## α-O2Te [P4_12_12, tetragonal], uniaxial strain ε = -1.2% along [100]
MACE-MPA-0 (machine-learned potential) results
atomic volume: 16.1 Å^3/atom
experiment: unstrained O2Te (P41212): volume = 14.70 Å³/atom (diffraction)

## As2MgO4 [P4_2/mbc, tetragonal]
DFT (r2SCAN) results
static dielectric constant κ: 8.0

## HfNb3 [Immm, orthorhombic]
DFT (r2SCAN) results
rigidity modulus: 41.1 GPa
modulus of elasticity in tension: 113 GPa
Poisson ratio (ν): 0.38
density: 10 g/cm^3
bulk modulus under hydrostatic loading: 151 GPa
A_U: 0.43

## O3PdTe [P2_1/m, monoclinic], +0.5% equibiaxial strain in (001)
evGW0@r2SCAN results
theoretical direct band gap: 2.396 eV

## CuF8Ta [P2_12_12, orthorhombic]
r2SCAN+rVV10 results
ΔE_f: -2.75 eV atom⁻¹

## Ag6BO8S [I4_1/amd, tetragonal]
DFT (r2SCAN) results
Im ε_inter at ħω = 3 eV: 2.9
Im ε_inter at ħω = 5 eV: 2.4

## BiRbTe3Zn [Cmcm, orthorhombic], Va(Te) (q = 0) center
r2SCAN+rVV10 results
vacancy-induced change in total magnetic moment: 0.19 μ_B

## HfN(100)–monolayer WSSe (Se side down) interface
r2SCAN+rVV10 with HSE06 band edges results
remark: this method failed a lab check: a barrier's change between two contacts, against spectra
electron barrier height: 0.349 eV
hole barrier height: 1.58 eV